Simulation summary

Formula, Space group, System, Theory, Remark, Result, measured
yttrium ruthenium silicide (YRuSi), No. 187, -, HSE12s+SOC, -, calculated electronic band gap 0.00 eV, -
Zr6Sn2Si, P-62m, -, r²SCAN, -, total DOS at the Fermi energy calculated with SOC 0.38 per eV per atom, -
intermetallic Ni3Pt2Cu2, No. 12, -, r²SCAN + SOC, -, orbital moment μ_L of Pt for b-axis magnetisation 0.077 μB; orbital moment μ_L of Cu for b-axis magnetisation -0.003 μB, -
monoclinic wolframite-type copper(II) tungstate, No. 13, -, r²SCAN+U, -, volume per atom 10.9 A^3/atom, CuWO4 (P-1): volume 11.10 Å³/atom (diffraction)
intermetallic Sr3Ag3Al8, No. 71, -, r²SCAN, -, formation energy from the elements -0.25 eV/atom, -
NbB3, C2/c, -, r²SCAN, -, volume per atom 8.7 A^3/atom, -
K4Pa3NpN8, R-3m, -, r²SCAN shifted to the HSE06 gap, -, "refractive index n (λ → ∞) 2.34; high-frequency dielectric constant 5.48; RI at 589 nm 2.46; zero-frequency electronic birefringence Δn(0) 0.423; birefringence value (Δn) at λ = 589 nm 0.498; E_onset (direct absorption, α = 1/μm) 2.80 eV", -
SrBa5Te2Se4, No. 12, -, HSE, -, lowest ω_opt(Γ) (< 0 if imaginary) 49.61 cm⁻¹, -
Nd4Si2O7S3, No. 141, -, HSE, 4f levels left out, calculated electronic band gap 3.61 eV, -
magnesium calcium sulfide (MgCa2S3), No. 71, -, r²SCAN, -, calculated minimum vertical band gap 3.666 eV, -
rubidium cadmium plutonium sulfide (RbCdPuS3), No. 11, -, r²SCAN+rVV10, -, net magnetization 0.83 Bohr magnetons per atom, -
cubic RuAl(110) deposited on tetragonal CdGeAs2(101), -, -, r²SCAN+rVV10 with HSE06 band edges, this method failed a lab check: a barrier's change between two metals on one substrate, n-type Schottky barrier height -0.0331 eV; p-type Schottky barrier height 0.487 eV, -
P6/mmm LaCu2(10-11) on P63mc GaN(10-10), -, -, r²SCAN+rVV10, -, shortest interatomic distance across the interface 2.30 Å; interfacial dipole shift -1.74 eV, -
intermetallic BaIr2Ru, No. 160, -, MACE-MPA-0 (machine-learned potential), -, formation energy from the elements 0.09 eV/atom, -
calcium indate (CaIn2O4), No. 63, -, r²SCAN, -, B/G ratio 2.17; v_l 6.29 km s⁻¹; S-wave velocity V_S 3.36 km s⁻¹; average elastic wave velocity v_m 3.75 km s⁻¹; Θ_D 480 K; minimum lattice contribution to the thermal conductivity 1.3 W m⁻¹ K⁻¹, -
Hf3Pd4As4, Pm, holes, r²SCAN + SOC, "The undoped crystal's own electrons and holes change the coefficient by 10 μV/K or more up to 10²⁰ per cm³ at 300 K, up to 10²⁰ at 600 K and up to 10²¹ at 900 K, and the second set's often at heavier doping and lower temperature too. Those values, of which some even have their sign reversed, hang on the overlap, and on giving electrons and holes the same relaxation time. r2SCAN can close a real gap. HSE06 gives these bands no gap", thermoelectric power (TEP) at 300 K with doping of 1e+18 per cubic centimetre -15 μV/K; thermoelectric power (TEP) at 300 K with doping of 1e+19 per cubic centimetre -14 μV/K; thermoelectric power (TEP) at 300 K with doping of 1e+20 per cubic centimetre -4 μV/K; thermoelectric power (TEP) at 300 K with doping of 1e+21 per cubic centimetre 26 μV/K, -
K3LaAs2O8, No. 4, -, r²SCAN, -, single-crystal elastic constant C44 23.3 GPa; single-crystal elastic constant C55 23.3 GPa; single-crystal elastic constant C66 18.0 GPa; single-crystal elastic constant C15 4.8 GPa; single-crystal elastic constant C25 2.1 GPa; single-crystal elastic constant C35 2.0 GPa, -
manganese zirconium selenide (MnZrSe3), No. 12, -, r²SCAN, -, formation energy from the elements -1.24 eV/atom, -
intermetallic Sr4Pt2Al3, No. 12, -, r²SCAN, -, modulus of rigidity (G) 20.8 GPa; Young's modulus 52.8 GPa; negative ratio of transverse to axial strain 0.27; mass density 5.44 g/cm3; bulk modulus B 36.6 GPa; universal elastic anisotropy (A_U) 0.90, -
yttrium palladium silicide (Y3Pd2Si3), No. 63, n-type conduction, HSE06 + SOC, -, thermoelectric power (TEP) at 900 K with doping of 1e+18 per cubic centimetre 11 μV/K; thermoelectric power (TEP) at 900 K with doping of 1e+19 per cubic centimetre 11 μV/K; thermoelectric power (TEP) at 900 K with doping of 1e+20 per cubic centimetre 11 μV/K; thermoelectric power (TEP) at 900 K with doping of 1e+21 per cubic centimetre 11 μV/K, -
intermetallic Hf3Zr3IrBi2, No. 189, -, r²SCAN, -, size of the Zr NMR quadrupolar coupling C_Q 28.5 MHz; highest-frequency Zr NQR line 7.83 MHz; η of the EFG at Bi 0.00, -
intermetallic ZrFePd4, No. 216, -, PBEsol+DMFT, -, largest long-lived d-shell local moment in the paramagnetic state 2.895 μB; highest instantaneous on-site magnetic moment of the d electrons 2.942 μB, -
intermetallic Ti5PdIn4, No. 123, -, r²SCAN, -, volume per atom 18.3 A^3/atom, -
orthorhombic calcium zirconium oxide, No. 62, T = 300 K, r²SCAN, -, lattice contribution to the thermal conductivity parallel to a 4.0 W m⁻¹ K⁻¹; lattice contribution to the b-axis thermal conductivity 4.6 W m⁻¹ K⁻¹; LTC along the c-axis 4.4 W m⁻¹ K⁻¹, thermal conductivity 4.6 W/(m K) (commercial dielectric ceramic grade)